Computed values

r2SCAN+rVV10 with HSE06 band edges predicts that a hydrogen interstitial defect (H_i) in ordered Hg0.25Cd0.75Se in P-43m (in the growth that favours it most) has a formation energy with Fermi level at valence band top (charge +1) of 0.55 eV and a formation energy with Fermi level at valence band top (charge 0) of 1.61 eV.
hybrid DFT (HSE06) gives IrCu3 in Pm-3m a Poisson's ratio (Hill average) of 0.380, a longitudinal speed of sound in a polycrystal of 4.461 km/s, a transverse speed of sound in a polycrystal of 1.966 km/s and an elastic Debye temperature of 285.2 K.
DFT (r2SCAN) gives Sn2ZnLa5 in I4/mcm an electrons per atom (filled shells, Sn 5s) of 1.3, a band centre from the Fermi level (filled shells, Sn 5s) of -7.22 eV, an electrons per atom (filled shells, Sn 5p) of 2.8 and a band centre from the Fermi level (filled shells, Sn 5p) of -1.99 eV.
hybrid DFT (HSE06) predicts that PtAgO2 in P2/m has a net moment of 0.00 μB per atom.
r2SCAN+rVV10 gives ScLiSe2 in Fd-3m a shear modulus of 36.5 GPa and a Young's modulus of 89 GPa.
N12-SX gives NbAlPb2O6 in Fm-3m a calculated smallest direct gap of 3.941 eV and a hole mass (harmonic mean over directions) of 0.452 m_e.
HSE06 + spin-orbit coupling predicts that Al0.25Ga0.75As0.625P0.375/Al0.25Ga0.75As on GaAs(001) has an electron barrier from the first layer into the second of -0.113 eV, a hole barrier from the first layer into the second of -0.111 eV, a calculated first layer's gap of 1.847 eV and a calculated second layer's gap of 1.623 eV.
MACE-MPA-0 (machine-learned potential) predicts that AgCuY2O4 in P-6m2 has a shear modulus (Hill average) of 32.85 GPa, a Young's modulus (Hill average) of 89.29 GPa, an elastic constant C11 of 159.9 GPa, an elastic constant C12 of 57.32 GPa, an elastic constant C13 of 72.85 GPa and an elastic constant C33 of 250.9 GPa.
GAM predicts that SnZnCs2Te4 in I-42m has a mean electron mass of 0.50 electron masses.
r2SCAN+rVV10 gives ScBaGe in P4/nmm a mean Bader basin volume (Ba) of 32.7 Å³, a mean Bader basin volume (Sc) of 13.7 Å³ and a mean Bader basin volume (Ge) of 41.3 Å³.
DFT (r2SCAN) predicts that CeSe2O6 in P21/c has a field gradient Vzz (Ce) of 7.55 ×10²¹ V/m² and a field gradient's asymmetry (Ce) of 0.58.
r2SCAN with HSE06 band edges gives an oxygen-site vacancy (V_O) in ZrCa3Si2O9 in P21/c (site 4e at 0.34 0.61 0.02) an emission width at 300 K (hole capture at charge +1) of 0.72 eV.
DFT (r2SCAN) gives ordered Ir2ZnSn0.5Ge0.5 in P4/mmm a colour CIELAB (L*) of 74, a colour CIELAB (a*) of 2, a colour CIELAB (b*) of 4 and a colour CIELAB (C*) of 4.
DFT (r2SCAN) gives Ag3Mg2Sr in Cmcm a states at the Fermi level of 0.43 per eV per atom.
Experimentally, unstrained ZnV2O6 (C2/m) has a static permittivity of 14.6 (polycrystal, microwave dielectric measurement). DFT (PBEsol) gives ZnV2O6 in C2 (+1.8% shear strain between [010] and [001]) a static permittivity of 12.3.
hybrid DFT (HSE06) gives KBe2PuCl8 in R-3 a calculated band gap of 3.61 eV.